DFT results

With r2SCAN+rVV10, averaged at 300 K, we obtain for InSb2Se4Br in P3m1 a ⟨m_h*⟩ of 0.51 m_e. Calculations on Rh2IrZnAl2 in P4/mmm with r²SCAN yield a ρ of 10.80 g/cm³, an energy above the lowest-energy combination of other phases of -13 meV per atom, a cohesive energy of the solid of 5.39 eV per atom and a N(E_F) of 0.20 per eV per atom. With the Bethe-Salpeter equation (on r2SCAN's bands), we obtain for YScBr6 in R3 a BSE-calculated electron–hole binding energy of the lowest-lying spin-singlet exciton of 1.375 eV, an energy of the first bright exciton relative to the lowest singlet exciton of 0.000 meV, a total oscillator strength f_tot of the first bright exciton of 0.11 per nm³ and an E(S_1) − E(T_1) of 140.0 meV. Calculations on Na7LiGe2O8 in P1 with r²SCAN yield a ρ of 3.17 g/cm³, an energy above the lowest-energy combination of other phases of 5 meV per atom and a cohesive energy of the solid of 4.10 eV per atom. Calculations on CsSi2BO6 in Cc with r²SCAN yield a total magnetic moment per atom of 0.00 μ_B/atom. With PBEsol+DMFT at 600 K with a fixed double counting, paramagnetic, we obtain for Ti5GaSb2 in I4/mcm a band gap of the paramagnetic state from DMFT of 0.0 eV, a ratio of the DMFT effective mass to the band mass of 1.2, an electronic specific heat coefficient γ per formula unit from dynamical mean-field theory of 16.2 mJ/(mol K²), a largest equal-time local moment along one axis in DMFT of 1.68 μB and a max. long-lived local moment m_z (DMFT, PM phase) of 0.2 μB. Calculations on NiTcCl6 in R-3 with r2SCAN+rVV10 yield a ΔE_f of -1.03 eV per atom. With r²SCAN, we obtain for ZrWN in P3m1 an elastic-constant Debye temperature T_D of 449.3 K. Calculations on KTlCl2 in P4/mmm with optB86b-vdW yield a ρ of 4.12 g/cm³ and an energy above the lowest-energy combination of other phases of 5 meV per atom. Calculations on CsPdPtSe3 in C2/m with r2SCAN+rVV10 yield a ρ of 6.70 g/cm³, an energy above the lowest-energy combination of other phases of 31 meV per atom and a cohesive energy of the solid of 3.96 eV per atom. With r2SCAN+rVV10, we obtain for LiAg4SbO4 in P2/c a total magnetic moment per atom of 0.00 μ_B/atom. Calculations on BaSi6 in Cmcm with r2SCAN+rVV10 yield a ρ of 3.65 g/cm³, an energy above the lowest-energy combination of other phases of 80 meV per atom, a cohesive energy of the solid of 4.57 eV per atom and a N(E_F) of 0.33 per eV per atom. Calculations on Sc5Cl4F11 in P4/mmm with r²SCAN yield a ρ of 2.47 g/cm³, an energy above the lowest-energy combination of other phases of 22 meV per atom and a cohesive energy of the solid of 5.50 eV per atom. Calculations on Hf3ScN4 in Pm-3m with SCAN (remark: doubtful: it includes the strain energy of another functional's geometry) yield an E_mix (ref. HfN and ScN, both Fm-3m) of -48.29 meV per atom. Calculations on Rh2O3 in P2_1/m with r²SCAN yield a high-frequency dielectric constant ε_∞ (r2SCAN) of 10.37. With r²SCAN, we obtain for KCuZn2S3 in P4_2/mmc a ΔE_f of -0.85 eV per atom. With HSE, we obtain for cubic PbF2 a theoretical direct gap E_g^dir of 5.85 eV. Measurements on it find a band gap of 5.0 eV (CaF2 type, approximate). Calculations on Hg2AsCl2 in C2/m with GGA-PBE yield a volume per atom of 27.6 Å³/atom. When it is measured, the volume is 25.18 Å³/atom (diffraction). With GW (G0W0 from PBEsol), we obtain for GaAs a theoretical band-gap energy of 1.19 eV. Experimentally, it has a band gap of 1.43 eV (sphalerite, at Γ). Calculations on Li9Cu4Cl7 in Cmmm with optB86b-vdW yield a theoretical band-gap energy of 0.00 eV. Calculations on Cs4BSe2I3 in C2/m with r²SCAN yield a total magnetic moment per atom of 0.00 μ_B/atom. Calculations on MgIr5Be2B2 in Cmmm with r²SCAN yield a volume per atom of 11.9 Å³/atom. Calculations on Co4Mn5S8Cl2 in P-4m2 with r2SCAN+rVV10 yield a max. atomic moment of 4.07 μB, a saturation magnetisation μ_0M_s of 0.00 T and an energy of the lowest non-ferromagnetic order relative to the ferromagnetic state of -192 meV per magnetic atom. Calculations on Ca2LuRh2 in Immm with GGA-PBE yield a ΔE_f of -0.50 eV per atom. With GGA-PBEsol, we obtain for Nb2Zr2CN in P4mm (remark: without LO-TO splitting) a highest Γ-point phonon frequency of 563 1/cm. Calculations on SrZn(CO3)2 in R-3 with r²SCAN yield a theoretical band-gap energy of 4.72 eV. With r²SCAN, we obtain for NaY(CO3)2 in P-31c a ρ of 3.20 g/cm³, an energy above the lowest-energy combination of other phases of 10 meV per atom and a cohesive energy of the solid of 6.02 eV per atom. Calculations on HfMoVC2 in R3m with LDA (VWN) yield a DOS within ~0.2 eV of E_F of 0.318 states/eV per atom. With GGA-PBEsol, we obtain for MnZrO3 in R-3 a maximum site-projected spin moment of 4.378 μB. Calculations on Ag2Se in Fm-3m with HSE yield a ρ of 7.39 g/cm³. Experimentally, Ag2Se (P212121) has a density of 8 g/cm³. With DFT-LDA, we obtain for CdCl2-type CdBr2 in R-3m (+1.5% uniaxial strain along [11-20]) a CBM effective mass of 0.23 m_e. Calculations on MgVO2 in P4/mmm with r2SCAN+U yield a ΔE_f of -2.57 eV per atom.